Laboratory data

## Cu (fcc, Fm-3m, 4 atoms per cell)
Experimental results
unit cell volume: 47.44 Å³, or 11.86 Å³ per atom

## AgC6O2N3H8 (P21, Z = 2, 296 K, diffraction)
Experimental results
unit cell volume: 384.9 Å³, or 9.62 Å³ per atom

## Cs4Mg3F10 (Cmce, Z = 4, 293 K, diffraction)
Experimental results
unit cell volume: 1222 Å³, or 17.97 Å³ per atom

## C16H10CdN6S2 (P-1, 35 atoms per cell, 213 K, diffraction)
Experimental results
unit cell volume: 404 Å³, or 11.54 Å³ per atom

## Hf (hexagonal, P63/mmc, 2 atoms per cell, 293 K)
Experimental results
unit cell volume: 44.39 Å³, or 22.19 Å³ per atom

## CuSe (klockmannite, P63/mmc, Z = 6)
Experimental results
unit cell volume: 231.7 Å³, or 19.31 Å³ per atom

## Cs3TaI8O24 (P31c, Z = 2, 293 K, diffraction)
Experimental results
unit cell volume: 1324 Å³, or 18.38 Å³ per atom

## VO2 (rutile type, P42/mnm, Z = 2)
Experimental results
unit cell volume: 59.42 Å³, or 9.90 Å³ per atom

## CoAg3(CN)6 (P-31m, Z = 1, 16 K, x-ray powder diffraction)
Experimental results
unit cell volume: 291.6 Å³, or 18.22 Å³ per atom

## V2Cu3Bi4O14 (P-1, Z = 1, 293 K, diffraction)
Experimental results
unit cell volume: 308.2 Å³, or 13.40 Å³ per atom

## Nd2PdO4 (I4/mmm, 14 atoms per cell, X-ray powder diffraction)
Experimental results
unit cell volume: 199.2 Å³, or 14.23 Å³ per atom

## Ba2YCu4O8 (Cmmm, 30 atoms per cell, 295 K, diffraction)
Experimental results
unit cell volume: 404.8 Å³, or 13.49 Å³ per atom

## Ta2B (CuAl2 type, I4/mcm, 12 atoms per cell, X-ray diffraction)
Experimental results
unit cell volume: 162.4 Å³, or 13.53 Å³ per atom

## Re (P63/mmc, 2 atoms per cell, powder X-ray diffraction)
Experimental results
unit cell volume: 29.41 Å³, or 14.70 Å³ per atom

## HfCo3B2 (P6/mmm, Z = 1, diffraction)
Experimental results
unit cell volume: 61.59 Å³, or 10.27 Å³ per atom

## SbAsO4 (P21/m, Z = 2, diffraction)
Experimental results
unit cell volume: 175.8 Å³, or 14.65 Å³ per atom